formula; space group; method; remark; formation energy [eV/atom]; measured
Mo3W; Fm-3m; PET-OMAD-S (machine-learned potential); -; 0.0; -
BBeCu2S4; I-4; GGA-PBE; -; -0.5; -
NiSi (nickel monosilicide); Pmmn; PET-OMat-S (machine-learned potential); -; -0.5; NiSi (Pnma): formation enthalpy = -20.6 kcal/mol (298 K)
CsGdSe2; R-3m; r2SCAN+rVV10; -; -2.0; -
MgN4Si2Zn; Pc; r²SCAN; doubtful: it includes the strain energy of another functional's geometry; -1.1; -
BaO8Tl4V2; P4_2/mnm; r2SCAN+rVV10; -; -2.1; -
BRh3Sc; Pmmm; GGA-PBEsol; -; -0.7; -
AlPdPt; Pnma; GGA-PBE; -; -0.9; -
Ba2O6SrTe; C2/m; r²SCAN; -; -2.6; -
CoLaSb2; P4/nmm; GGA-PBE; -; -0.7; -
BaHgO2; R-3m; r²SCAN; -; -1.8; -
B2 HfRu; -; PBEsol+SOC; -; -0.8; formation enthalpy = -183.6 kJ/mol, or -0.9514 eV/atom (calorimetry)
Rb2CaSn3O8; R-3m; r²SCAN; -; -2.0; -
KMnCl3; Pnma; r²SCAN; -; -1.9; KMnCl3 (phase not stated): formation enthalpy = -223.4 kcal/mol, or -1.938 eV/atom (298 K, solution calorimetry)
CaB3C2N; Amm2; HSE; -; -0.6; -
CrF7Mo; C2/c; r2SCAN+U; -; -2.8; -
MgF2 (magnesium fluoride); P4_2/nmc; rev-vdW-DF2; -; -3.6; MgF2 (P42/mnm): formation enthalpy = -263.8 kcal/mol (298 K)
LiBO2 (lithium metaborate); C2; r²SCAN; -; -2.5; LiBO2 (P21/c): formation enthalpy = -246.7 kcal/mol (298 K)
CdH2IN; Pmma; optB86b-vdW; -; -0.4; -
wurtzite zinc telluride; -; PBE+D3; -; -0.3; ZnTe (zincblende (B3), F-43m): formation enthalpy = -120 kJ/mol, or -0.624 eV/atom (298 K)
O5SnW; I4mm; PW91; doubtful: it includes the strain energy of another functional's geometry; -1.8; -
BaMn2As2 (barium manganese arsenide); I4/mmm; HSE; -; -1.0; -
HMoO5Rb3; Cc; r²SCAN; -; -2.0; -
cubic perovskite O3PaRb; -; r²SCAN; -; -3.4; -